Computed values

With r2SCAN+U, we obtain for tetragonal MnTiTaO6 (space group P42nm, #102) a density ρ of 6.41 g/cc.

Calculations on orthorhombic ordered Sn0.5Ge0.5S (space group Pmc21, #26) with r2SCAN+rVV10 and r2SCAN yield a C11 of 90.3 GPa, a C12 of 35.2 GPa, a C13 of 17.4 GPa, a C22 of 39.8 GPa, a C23 of 15.3 GPa and a C33 of 54.1 GPa.

With HSE06+BSE, we obtain for tetragonal MgHF (space group I41md, #109) a lowest direct exciton binding energy of 0.976 eV, an E_X (lowest bright state) of 5.474 eV and a n_BSE(589 nm) of 1.751.

With r²SCAN, we obtain for YCo3Ni2 (space group P6/mmm) an average QTAIM charge of Y of 1.70 e, an average QTAIM charge of Co of -0.24 e and an average QTAIM charge of Ni of -0.50 e.

With r²SCAN, we obtain for the (010) surface of orthorhombic Sc5Sn (space group Cmmm, #65) an E_surf of 1.10 J/m^2.

With PBEsol, we obtain for rhombohedral InGa4P4Sb (space group R3m, #160) a mean atomic volume of 22.7 Å^3/atom.

With vdW-DF-C09, we obtain for tetragonal CsNaHgSe2 (space group I-4m2, #119) a heat of formation of -1.02 eV/atom.

Calculations on tetragonal VW2Cr (space group P4/mmm, #123) with r²SCAN yield a 3d-projected electron count per V site in the occupied bands of 3.9, a band center ε_3d − E_F of occupied V states of -1.90 eV, a 5d-projected electron count per W site in the occupied bands of 4.9, a band center ε_5d − E_F of occupied W states of -2.62 eV, a 3d-projected electron count per Cr site in the occupied bands of 5.2 and a band center ε_3d − E_F of occupied Cr states of -2.03 eV.

Calculations on plattnerite (PbO2) with r²SCAN yield a mean Bader basin volume V_Bader of Pb of 14.0 Å³ and a mean Bader basin volume V_Bader of O of 14.2 Å³.

Calculations on orthorhombic La2YRh (space group Cmcm, #63) with r²SCAN yield a magnetic moment at the La site of 0.07 μB.

With HSE06, we obtain for interstitial H in Pb3ZrTi2O9 (space group Pmm2) (remark: further charges may be stable) an E(1+/1-) - E_VBM of 2.91 eV and an E_CBM - E(1+/1-) of 0.48 eV.

With DD-RSH-CAM, we obtain for the H_i defect in trigonal InGeTe3 (space group P-31m, #162) an E(1+/1-) - E_VBM of 0.95 eV and an E_CBM - E(1+/1-) of 0.17 eV.

Calculations on monoclinic Na3ErSc2Se6 (space group C2/m, #12) with HSE06 (remark: 4f levels left out) yield a calculated bandgap energy of 2.36 eV.

With RPBE, we obtain for Zn3In2S6 (space group P3m1) a mean atomic volume of 23.2 Å^3/atom. When it is measured, the volume is 22.29 Å³/atom (diffraction).

Calculations on a-As40Se26Te34 with r2SCAN+rVV10 (remark: a learned potential made the glass; this method failed its lab check; its conductivities tend to be low) yield a κ_AF at 300 K of 0.132 W/(m·K) and a thermal diffusivity at 300 K of 0.104 mm²/s.

With r2SCAN+rVV10 with HSE06 band edges, we obtain for monolayer BiOCl on NbSe2 (remark: this method failed a lab check: a barrier's change between two contacts, against spectra) a p-type Schottky barrier height of 2.461 eV.

With r²SCAN, we obtain for tetragonal Co2RuAl3 (space group P4/mmm, #123) a modulus of rigidity (G) of 128 GPa, a Young's modulus of 312 GPa, a Poisson's ratio σ of 0.22, a density ρ of 6.87 g/cc, a bulk modulus −V(∂P/∂V) of 184 GPa and a universal anisotropy index (5G_V/G_R + K_V/K_R − 6) of 0.13.

Calculations on cubic Cs2CaGeBr6 (space group Fm-3m, #225) with r2SCAN+rVV10 yield a heat of formation of -1.72 eV/atom.

Calculations on monoclinic BaAl2O4 (space group C2, #5) with rev-vdW-DF2 (remark: doubtful: it includes the strain energy of another functional's geometry) yield a heat of formation of -3.27 eV/atom. As measured, BaAl2O4 (P63) has a formation enthalpy of -2326 kJ/mol.

Calculations on FeB-type YNi (space group Pnma) with r²SCAN yield a mean atomic volume of 20.1 Å^3/atom. As measured, YNi (Pnma) has a volume of 20.34 Å³/atom (diffraction).

Calculations on 1T-NbS2 (space group P-3m1, #164) with PBEsol+DMFT yield a maximum dynamically screened moment of a d shell in the paramagnetic state of 0.157 μB, a maximum equal-time d-shell moment of 1.674 μB and an effective mass enhancement of 1.113.

With r2SCAN+rVV10, we obtain for tetragonal LaOI (space group P4/nmm, #129) (at 300 kelvin) a cubic-to-harmonic force ratio in percent at classical thermal displacements of 15, a 100 × τ_4ph⁻¹/τ_total⁻¹ for heat-carrying modes of 10 and a percentage contribution of tunneling to thermal conductivity of 1.

With HSE06, we obtain for a disordered solid solution of HgTe1−xSx (x = 0.114) (space group F-43m, #216) a calculated band gap with SOC of 0.00 eV and a calculated band gap bowing parameter of 0.53 eV.

With r2SCAN+SOC, we obtain for holes in BaMo3O10 (space group P21/c) (remark: The holes are so heavy that they may hop rather than move in bands, which the calculation assumes) a Seebeck coefficient at 600 K and a carrier concentration of 1e+18 cm⁻³ of 808 μV K⁻¹, a Seebeck coefficient at 600 K and a carrier concentration of 1e+19 cm⁻³ of 609 μV K⁻¹, a Seebeck coefficient at 600 K and a carrier concentration of 1e+20 cm⁻³ of 411 μV K⁻¹ and a Seebeck coefficient at 600 K and a carrier concentration of 1e+21 cm⁻³ of 214 μV K⁻¹.

Calculations on the (0001) surface of rhombohedral LiBiS2 (space group R-3m, #166) with r2SCAN+rVV10 yield an E_surf of 0.46 J/m^2.

With r2SCAN with HSE06 band edges, we obtain for substitutional Sm on the Sc site in Ga₅O₁₂Sc₃ (space group No. 230) (under the most favorable growth conditions for the defect) a defect formation enthalpy with the Fermi energy at midgap of -0.01 eV.

With r²SCAN, we obtain for Y2RhIrB2N2 (space group P-4m2) an EFG tensor eigenvalue V_zz for N of -1.11 ×10²¹ V/m², a quadrupole asymmetry parameter for nitrogen of 0.28, a N NQCC (absolute value) of 0.550 MHz and a highest NQR transition frequency for N of 0.451 MHz.

With r²SCAN, we obtain for tetragonal Pt9GaSn2 (space group P4/mmm, #123) a Fermi-level density of states g(E_F) in the presence of SOC of 0.44 per eV per atom.

With r2SCAN+rVV10, we obtain for WSeS (space group C2/m) a net spin moment of 0.00 Bohr magnetons per atom.

With r²SCAN, we obtain for monoclinic Zr4Rh3Pt (space group Pm, #6) an imaginary part of the interband dielectric function at 0.5 eV of 65, an imaginary part of the interband dielectric function at 0.75 eV of 46, an imaginary part of the interband dielectric function at 1 eV of 33, an imaginary part of the interband dielectric function at 1.25 eV of 25, an imaginary part of the interband dielectric function at 1.5 eV of 23 and an imaginary part of the interband dielectric function at 2 eV of 21.

Calculations on Co5Ge (space group P-3m1) (at 2.5 GPa) with r²SCAN yield a volumetric change of -1.268 %.

Calculations on hexagonal SiP2O7 (space group P63/m, #176) with r²SCAN yield a heat of formation of -2.50 eV/atom.